Simulation summary

Q: What does OFR2 give for rhombohedral Co3Ni [#166]?
A: The magnetization M is 1.42 μB per atom.

Q: What does DFT-r2SCAN give for triclinic PbAl2O4 [#1]?
A: The magnetization M is 0.00 μB per atom.

Task: estimate the HSEsol result for tetragonal TbAgTe2 [#113] (at 1 GPa).
Answer: magnetization M 0.00 μB per atom

Task: estimate the DFT-r2SCAN result for tetragonal EuZn2Ge2 [#129].
Answer: magnetization M 0.00 μB per atom
Experiment gives EuZn2Ge2 (I4/mmm) a saturation moment per atom of 1.32 μB (powder, in a saturating field, 2 K, magnetization at 5.5 T).

Task: estimate the DFT-HSE06 result for La4MgMo2O12 [R-3].
Answer: magnetization M 0.00 μB per atom

Task: estimate the DFT-r2SCAN result for rhombohedral Er2Cu11Ga6 [#166] (remark: 4f moments left out).
Answer: magnetization M 0.00 μB per atom

Q: What does DFT-r2SCAN give for rhombohedral MgNiSn2O6 [#146] (spin-polarized, FM)?
A: The magnetization M is 0.20 μB per atom.

Task: estimate the DFT-PBEsol result for rhombohedral FrCrS2 [#166].
Answer: magnetization M 0.75 μB per atom

Q: What does DFT-r2SCAN give for gamma-P3N5?
A: The magnetization M is 0.00 μB per atom.

Q: What does DFT-r2SCAN give for tetragonal Rb4PaO5 [#79]?
A: The magnetization M is 0.10 μB per atom.

Task: estimate the r2SCAN+U result for SrZnNi2F8 [Cmmm].
Answer: magnetization M 0.00 μB per atom

Q: What does DFT-r2SCAN give for tetragonal MnIr5Ga4 [#123]?
A: The magnetization M is 0.00 μB per atom.

Task: estimate the DFT-r2SCAN result for rhombohedral CeHfFe2H6 [#166].
Answer: magnetization M 0.00 μB per atom

Task: estimate the DFT-r2SCAN result for orthorhombic V5Rh6Ga [#71].
Answer: magnetization M 0.00 μB per atom

Q: What does DFT-r2SCAN give for tetragonal Ca5Ga2Bi [#140]?
A: The magnetization M is 0.23 μB per atom.

Task: estimate the DFT-r2SCAN result for monoclinic BiCu2RuO6 [#15].
Answer: magnetization M 0.10 μB per atom

Task: estimate the DFT (LDA) result for tetragonal NbFePt2 [#123] (cell parameters taken from NbZnPt2).
Answer: magnetization M 0.24 μB per atom

Q: What does DFT-r2SCAN give for LiLa2TcO6 [P21/c]?
A: The magnetization M is 0.20 μB per atom.

Q: What does r2SCAN+U give for triclinic BiCoO(AsO4) [#2]?
A: The magnetization M is 0.00 μB per atom.

Q: What does DFT-r2SCAN give for orthorhombic Na2FeS2 [#72]?
A: The magnetization M is 0.00 μB per atom.

Task: estimate the DFT-r2SCAN result for orthorhombic TiBN2 [#26].
Answer: magnetization M 0.00 μB per atom

Q: What does DFT-r2SCAN give for monoclinic Tl2Cr2GeS6 [#12]?
A: The magnetization M is 0.00 μB per atom.

Q: What does DFT-r2SCAN give for hexagonal ZnGeN2 [#189]?
A: The magnetization M is 0.00 μB per atom.

Task: estimate the DFT-HSE06 result for cubic WCo3 [#223].
Answer: magnetization M 0.73 μB per atom

Q: What does r2SCAN+rVV10 give for monoclinic Sr2Rh2Ga [#15]?
A: The magnetization M is 0.00 μB per atom.

Task: estimate the DFT-r2SCAN result for HfCoNiAl [F-43m].
Answer: magnetization M 0.50 μB per atom

Task: estimate the r2SCAN+U+rVV10 result for tetragonal Tl2ZnMnBr6 [#79].
Answer: magnetization M 0.00 μB per atom

Q: What does r2SCAN+U give for monoclinic RbLiPuO3 [#11]?
A: The magnetization M is 0.67 μB per atom.

Q: What does r2SCAN+rVV10 give for triclinic BaAg2RuBr8 [#2]?
A: The magnetization M is 0.00 μB per atom.

Q: What does revTPSS give for orthorhombic YNi6Zn6 [#71]?
A: The magnetization M is 0.00 μB per atom.

Task: estimate the DFT-r2SCAN result for orthorhombic BaCdMnO4 [#42].
Answer: magnetization M 0.00 μB per atom

Task: estimate the DFT-r2SCAN result for orthorhombic CrN [#63].
Answer: magnetization M 0.00 μB per atom